Crystal; Space group; Case; lab value; Theory; Remark; Result
fluorite CaF₂; -; holes; -; r2SCAN + SOC; -; "Seebeck coefficient (1e+18 cm⁻³ doping, 300 K) 752 uV/K; Seebeck coefficient (1e+19 cm⁻³ doping, 300 K) 554 uV/K; Seebeck coefficient (1e+20 cm⁻³ doping, 300 K) 357 uV/K; Seebeck coefficient (1e+21 cm⁻³ doping, 300 K) 173 uV/K"
Ba₃Sn₂VO₉; C2/m, monoclinic; -; -; r2SCAN+U shifted to the HSE06 gap; -; "long-wavelength refractive index 2.06; ε_inf 4.24; n(589 nm) 2.11; birefringence Δn at long wavelengths 0.072; double refraction for 589 nm light 0.085; Abbe no. 28"
LaYPdZn; Amm2, orthorhombic; -; -; r2SCAN meta-GGA; -; volume 24.8 Å3/atom
La3Ni3Al; Cmcm; -; -; r2SCAN meta-GGA; -; "free-carrier plasma energy without interband screening 2.84 eV; minimum Drude plasma frequency over polarization directions 2.50 eV; lowest-energy plasmon 11.95 eV; negative of the ratio of the real to the imaginary part of the permittivity at 633 nm 0.23; percentage of solar radiation absorbed by an opaque slab 37 %; fraction of daylight transmitted by a 10-nm-thick film 22 %"
maximum microcline (KAlSi₃O₈); -; -; -; r2SCAN meta-GGA; -; "electron density-of-states effective mass 0.51 m_e; effective density of states in the conduction band at 300 K 9e+18 cm^-3; energy separation between the two lowest conduction bands 2.58 eV; m_h* 6.4 m_e; hole DOS mass m_dh 8.5 m_e; 300 K effective density of valence-band states N_V 6.2e+20 cm^-3"
Cs₃TlF₄; R3m, rhombohedral; (0001) plane strained biaxially by +1%; -; RS-DDH; -; computed E_gap 6.94 eV
MgNi₂Si₂; I4/mmm, tetragonal; (100) face, t_film = 9.5 Å; -; HSE06 hybrid DFT; doubtful: it includes the strain energy of another functional's geometry; surface energy per unit area 1.37 J/m2
Co3N; P6322; +1.6% biaxial strain in the (10-10) plane; -; r2SCAN meta-GGA; doubtful; volume 9.7 Å3/atom
Cu₅RuO₄; P2₁/m, monoclinic; -; -; r2SCAN meta-GGA; -; formation enthalpy -0.62 eV atom⁻¹
Ca2Mg3Cu; P63/mmc; -; -; r2SCAN meta-GGA; -; "minimum magnesium–copper bond distance d_min 2.90 Å; minimum calcium–magnesium bond distance d_min 3.41 Å"
Ni₃PaO₆; R3, rhombohedral; -; -; HSE06 hybrid DFT; -; largest sphere-integrated Ni moment magnitude 1.71 μ_B
chalcostibite CuSbS₂; -; -2.4% [010] uniaxial strain; unstrained CuSbS2 (orthorhombic chalcostibite, Pnma): smallest direct gap = 1.41 eV (powder, UV-VIS-NIR diffuse reflectance); HSE06 hybrid DFT; -; "computed direct band gap 1.895 eV; strain energy 3.314 meV atom⁻¹; stress along the uniaxial loading direction (positive for tension) -2.119 GPa"
PdGeTe; Pca2₁, orthorhombic; -; -; r2SCAN meta-GGA; -; "Im ε_inter at ħω = 0.5 eV 15; Im ε_inter at ħω = 0.75 eV 26; Im ε_inter at ħω = 1 eV 26; Im ε_inter at ħω = 1.25 eV 32; Im ε_inter at ħω = 1.5 eV 39; Im ε_inter at ħω = 2 eV 32"
crystalline Cu deposited on amorphous Al₂O₃, interfacial oxygen 2 nm⁻²; -; -; -; r2SCAN meta-GGA; a learned potential made the glass; "work function of the separated electrode 5.524 eV; work of separation W_sep without relaxation 1.943 J/m2"
SrCa₂AsN; P4/mmm, tetragonal; -; -; r2SCAN shifted to the HSE06 gap; -; "long-wavelength refractive index 2.73; ε_inf 7.44; n(589 nm) 3.07; birefringence Δn at long wavelengths 0.158; double refraction for 589 nm light 0.063; absorption threshold for vertical transitions at α = 1 μm⁻¹ 1.12 eV"
inverse spinel CoGa₂O₄; Imma, orthorhombic; -; -; BEEF-vdW; -; spin contribution to the Co magnetic moment 2.49 μ_B